Calculated properties

Eu3Ni13B2 (P6/mmm)
functional: DFT (r2SCAN)
magnetisation μ_0M: 0.85 T
spin polarisation at the Fermi level: 74 %

Sr₂CaAlSi₂ (Ibam, No. 72)
functional: DFT (r2SCAN)
magnetisation μ_0M: 0.049 T
spin polarisation at the Fermi level: 16 %

SrLa₂Co₃O₉ (P1̄, No. 2)
functional: r2SCAN+U
magnetisation μ_0M: 0.35 T
spin polarisation at the Fermi level: 100 %

Ba3AmRu2O9 (P63/mmc)
functional: DFT (r2SCAN)
magnetisation μ_0M: 0.052 T
spin polarisation at the Fermi level: 100 %

TiNiRhPd (Pmmm, No. 47)
functional: DFT (r2SCAN)
magnetisation μ_0M: 0.14 T
spin polarisation at the Fermi level: -61 %

BiNi₂FeO₆ (R3, No. 146)
functional: r2SCAN+U
magnetisation μ_0M: 0.53 T

Hf₆MoFe₅ (Cmmm, No. 65)
functional: DFT (r2SCAN)
magnetisation μ_0M: 0.12 T
spin polarisation at the Fermi level: -54 %

K₃Pu₂VS₆ (C2/m, No. 12)
functional: DFT (r2SCAN)
magnetisation μ_0M: 0.47 T
spin polarisation at the Fermi level: 100 %

RhPt (Pmmn, No. 59)
functional: DFT (r2SCAN)
magnetisation μ_0M: 0.093 T
spin polarisation at the Fermi level: 18 %

Gd2Co7-type La₂Ni₇
functional: DFT (r2SCAN)
magnetisation μ_0M: 0.12 T
spin polarisation at the Fermi level: -42 %
measured: La2Ni7 (P63/mmc): saturation moment per atom = 0.06778 μB (polycrystal, in a saturating field, 5 K, magnetisation to 9 T)

CsTlNpBr6 (P-31c)
functional: r2SCAN+U
magnetisation μ_0M: 0.093 T

YFe₄Sb₂ (P4₂/mnm, No. 136)
functional: DFT (r2SCAN)
magnetisation μ_0M: 0.99 T
spin polarisation at the Fermi level: -64 %

KMgNiIO₆ (P312, No. 149)
functional: DFT (r2SCAN)
magnetisation μ_0M: 0.15 T

Co₃Pt₁₂Zn (P4/mmm, No. 123)
functional: DFT (r2SCAN)
magnetisation μ_0M: 0.45 T
spin polarisation at the Fermi level: -5 %

Fe₉Rh₃B₄ (Pm, No. 6)
functional: DFT (r2SCAN)
magnetisation μ_0M: 1.68 T
spin polarisation at the Fermi level: -54 %

K₃Ba₃IrO₈ (R3̄m, No. 166)
functional: DFT (r2SCAN)
magnetisation μ_0M: 0.078 T
spin polarisation at the Fermi level: 99 %

Bi2ReO6 (Aea2)
functional: DFT (r2SCAN)
magnetisation μ_0M: 0.052 T
spin polarisation at the Fermi level: 85 %

ZrNi₅ (Cmmm, No. 65)
functional: DFT (r2SCAN)
magnetisation μ_0M: 0.18 T
spin polarisation at the Fermi level: -49 %

CrGeIrO₆ (P4₂nm, No. 102)
functional: r2SCAN+U
magnetisation μ_0M: 0.13 T

Cu2PaF8 (Fmm2)
functional: r2SCAN+U
magnetisation μ_0M: 0.082 T

Pd₁₂Ag₃Ge (P4/mmm, No. 123)
functional: DFT (r2SCAN)
magnetisation μ_0M: 0.033 T
spin polarisation at the Fermi level: -7 %

Ba₄Au₂Zn (Cm, No. 8)
functional: DFT (r2SCAN)
magnetisation μ_0M: 0.006 T
spin polarisation at the Fermi level: -1 %

NbP₃O₉ (Cc, No. 9)
functional: DFT (r2SCAN)
magnetisation μ_0M: 0.13 T

Zr3Fe3NiGe2 (P-62m)
functional: DFT (r2SCAN)
magnetisation μ_0M: 0.59 T
spin polarisation at the Fermi level: -11 %